First-principles data

## manganese(II) selenate (Pnma)
r2SCAN+U+rVV10 results
site magnetic moment (max.): 4.18 μ_B
μ_0M_s: 0.00 T
energetic preference for ferromagnetism over the lowest-lying alternative ordering: -12 meV per magnetic atom
experiment: ordered moment 4.95 μB (β, ZnSO4 type, for Mn, 5 K, neutron diffraction)

## wurtzite cadmium monosulfide
r2SCAN+D3 results
orientation-averaged shear modulus G: 16.2 GPa
isotropic Young's modulus: 44.8 GPa
isotropic Poisson's ratio: 0.381
elastic constant C11: 85.7 GPa
elastic constant C12: 54.9 GPa
elastic constant C13: 47.3 GPa
experiment: shear modulus 15 GPa (hexagonal, 293 K, polycrystal average from single-crystal data), Young's modulus 45 GPa, Poisson's ratio 0.38 (hexagonal, polycrystal, 293 K), C11 90.7 GPa, C12 54.6 GPa (hexagonal, single crystal, 298 K), C13 46.16 GPa (hexagonal, single crystal, 298 K)

## bcc W(110) grown on tetragonal Ba₄Sb₂O(001), coincidence cell 2
r2SCAN+rVV10 results
remark: this method failed a lab check: work of separation
interface separation energy: 1.33 J m⁻²

## cubic NaCl(100) grown on rhombohedral RbErS₂(101̄1)
r2SCAN+rVV10 with HSE06 band edges results
remark: 4f levels left out
E_v(NaCl) - E_v(RbErS₂): -2.26 eV
E_c(NaCl) - E_c(RbErS₂): 1.26 eV